First-principles data

compound, space group, system, method, bulk elastic modulus [GPa], observed
IrHfBa2O6, Fm-3m, -, r²SCAN, 183, -
Rh4MnSr2As3, P-4m2, -, r²SCAN, 120, -
V3Mg2S5, P-3m1, -, r²SCAN, 91, -
Ga2NiMgCu4S8, I-4m2, -, r²SCAN, 80, -
TaNb2Mo, F-43m, -, r²SCAN, 206, -
IrZrGe, P-6m2, -, HSE06, 200, -
KLi2AsS4, I-42m, -, LDA, 34, -
Li3Mg12FeO16, Im-3m, -, r2SCAN+U, 153, -
YbTlS2, P63/mmc, on the lattice of CsYbS2, PBEsol, 30, -
AuLa2O4, Cmce, -, r²SCAN, 123, -
Al2AuNi3Hf2, P3m1, -, r²SCAN, 167, -
RhZnTe, F-43m, -, SevenNet-l3i5 (machine-learned potential), 111, -
Ca3InGa2, P4/mmm, -, r²SCAN, 41, -
TaNbW4Mo2, P-4m2, -, r²SCAN, 276, -
LaZn4, Cmcm, -, r²SCAN, 75, -
AgLi5, P-62m, -, PBEsol, 22, -
Ga6LiSi, Cmce, -, r2SCAN+rVV10, 61, -
manganese(II) carbodiimide, R-3m, -, r²SCAN, 103, -
barium nickel vanadate, R-3, -, r2SCAN+U, 76, -
SnLa2Te, C2/c, -, r2SCAN+rVV10, 52, -
NaCu4(AsO4)3, C2/c, -, r²SCAN, 84, -
Co7Ga, I4/mmm, -, PBEsol, 231, -
AgCuMg2, P4/mmm, -, r²SCAN, 74, -
Cr4Cu3SrO12, Im-3, -, r2SCAN+U, 222, -
GaInCu2S4, I-42m, -, PET-OMAD-S (machine-learned potential), 78, -
Cu2Sn2AsBiSb2, C2, -, PBEsol, 44, -
Mg2BaAs2, I4/mmm, -, PET-OMAD-S (machine-learned potential), 41, -
GaCaBa2, P4/mmm, -, r²SCAN, 16, -
CrLiTe2, P-3m1, -, PET-OMat-S (machine-learned potential), 43, -
ErCuW2O8, P-1, -, r²SCAN, 103, -
tetragonal barium tungsten oxide, -, -, r2SCAN+U, 63, "bulk modulus = 52 GPa (scheelite, 300 K, powder x-ray diffraction under pressure)"
CuMn2Se4, Fd-3m, -, r²SCAN, 72, -